Within LDA, TaSn in F-43m, #216 is found to have a heat of formation of 1.8 eV atom⁻¹.

HgIn2TeSe3 in Cm, #8 was studied in PET-OMAD-S (machine-learned potential), where its heat of formation equals -0.4 eV atom⁻¹.

Within r²SCAN+rVV10, C12H12CaN2O8 in P21/c is found to have an O–H nearest-neighbor distance of 0.98 Å, a C–H nearest-neighbor distance of 1.08 Å, a C–O nearest-neighbor distance of 1.25 Å, an O–N nearest-neighbor distance of 1.32 Å, a C–C nearest-neighbor distance of 1.37 Å and a Ca–O nearest-neighbor distance of 2.26 Å.

Rb3Ho(PO4)2 in P-3m1, #164 was studied in r²SCAN shifted to the HSE06 gap, where its ordinary refractive index at 589 nm equals 1.64 and its refractive index along the c axis at 589 nm equals 1.63.

LiZrCoSn in F-43m, #216 was studied in r2SCAN, where its energy above the convex hull equals 0.0 meV atom⁻¹, its atomization energy per atom equals 4.27 eV atom⁻¹, its density equals 7.46 g/cm^3 and its spin-orbit-corrected formation energy per atom equals -0.453 eV atom⁻¹.

Within r²SCAN+rVV10, Na2HPO3·5H2O in Pmn21, #31 is found to have a 11 component of the elastic stiffness tensor in Voigt notation of 55.3 GPa, a 12 component of the elastic stiffness tensor in Voigt notation of 26.1 GPa, a 13 component of the elastic stiffness tensor in Voigt notation of 18.7 GPa, a 22 component of the elastic stiffness tensor in Voigt notation of 63.9 GPa, a 23 component of the elastic stiffness tensor in Voigt notation of 27.8 GPa and a 33 component of the elastic stiffness tensor in Voigt notation of 42.0 GPa.

Within r2SCAN, the (10-11) surface of La2TeF4 in R-3m (ending in F over La, from the bulk band edges) is found to have a surface EA of 2.3 eV.

Within r2SCAN, Sr3Pt3Zn2 in Cmcm is found to have a color coordinate L* of 75, a color coordinate a* of 1, a CIELAB b* of 7 and a chroma C* of 7.

Free carriers (electrons) in neodymium oxytelluride in I4/mmm, #139 was studied in HSE06, where its (S²σ/τ)_max at T = 300 K equals 14 ×10¹⁰ W/(m K² s), its (S²σ/τ)_max at T = 600 K equals 28 ×10¹⁰ W/(m K² s) and its (S²σ/τ)_max at T = 900 K equals 41 ×10¹⁰ W/(m K² s).

Within r2SCAN, Ta3MnFe8 in R3m, #160 is found to have a heat of formation of -0.1 eV atom⁻¹.

TlFeSe2 in C2/m, #12 was studied in r²SCAN+rVV10, where its largest sphere-integrated spin magnetisation equals 3.24 Bohr magnetons. As measured, it has an ordered moment of 2.1 μB (for Fe, give or take 0.2).

Within r2SCAN, phosphorus oxynitride in P32, #145 is found to have an electric field gradient Vzz at P of -7.08 ×10²¹ V/m², a ηQ(P) of 0.84, an electric field gradient Vzz at O of 14.8 ×10²¹ V/m², a ηQ(O) of 0.26, a modulus of the oxygen nuclear quadrupole coupling e²Qq/h of 9.16 MHz and a highest nuclear quadrupole resonance frequency of oxygen of 2.71 MHz.

GdBiV2O8 in I-4m2 was studied in r2SCAN, where its m*_DOS (electrons) equals 1.0 m₀, its effective conduction band density of states (300 K) equals 2.5e+19 per cm³, its energy difference from the first conduction band to the next with the same spin equals 0.56 eV, its separation between the spin-up and spin-down conduction band minima equals 0.08 eV, its hole eff. mass equals 1.6 m₀ and its hole DOS mass mdh equals 2.2 m₀.

amorphous Zn65Ga23Al12 oxide was studied in r²SCAN with HSE06's shift (remark: a learned potential made the glass), where its refractive index at 633 nm equals 1.921.

lead zirconate in Amm2, #38 ([100], [010] shear strain component = +1.5%) was studied in mBJ, where its electron effective mass equals 0.41 m₀.

a KF(100)/RbAlF4(001) junction was studied in r²SCAN+rVV10, where its work of separation equals 0.236 J m-2, its shortest distance across the interface equals 2.74 Å and its interfacial dipole energy equals 0.482 eV.

Within HSE06, the LaY3Se6(001) surface in P21/m, #11 (terminated by a half-occupied layer of Y over Se, from the bulk band edges) is found to have a surface ionization potential (IP) of 5.1 eV.

Within HSE06 + spin-orbit coupling, free carriers (electrons) in C4H8Li2O8 in P-1, #2 is found to have a S (900 K, doping 1e+18 cm⁻³) of -741 uV/K, a S (900 K, doping 1e+19 cm⁻³) of -542 uV/K, a S (900 K, doping 1e+20 cm⁻³) of -343 uV/K and a S (900 K, doping 1e+21 cm⁻³) of -138 uV/K.

S vacancy in Cs2Ni3S4 in P63/mmc (site 4e at 0 0 0.15, in the growth that favours it most) was studied in r²SCAN+rVV10 with HSE06 band edges, where its defect formation energy ΔHD,q (q = +2, EF = EV) equals 1.36 eV, its defect formation energy ΔHD,q (q = +1, EF = EV) equals 0.44 eV, its defect formation energy ΔHD,q (q = 0, EF = EV) equals 1.15 eV and its defect formation energy ΔHD,q (q = -1, EF = EV) equals 3.13 eV.

Within HSE06, the (001) surface of CaAl2O4 in P21/c (ending in 2 O over O, from the bulk band edges) is found to have a surface EA of 2.1 eV.

HgCdSeS in R3m, #160 was studied in r²SCANh, where its magnetization M equals 0.0 Bohr magnetons per atom.

Within a calculation of effective masses (r²SCAN on HSE06's structure, without spin-orbit coupling), MgZn3O4 in Cm, #8 is found to have an electron density-of-states effective mass of 0.25 m₀, a DOS effective mass md* for holes of 2.88 m₀, a direction-averaged hole mass of 2.12 m₀, a smallest splitting between the lowest and next conduction bands near the conduction band minimum of 4.34 eV, an effective electron mass mn* in the direction of lowest mass of 0.26 m₀ and a maximum directional electron effective mass of 0.26 m₀.

Within r2SCAN, La3RuPt in P21/c, #14 is found to have a density of states at the Fermi level with spin-orbit coupling of 0.78 per eV per atom and a cohesive energy including spin-orbit coupling of 5.22 eV atom⁻¹.

HfTi2S6 in R-3 was studied in rVV10, where its min. optical phonon freq. at Γ (imag. as negative) equals 32.41 1/cm.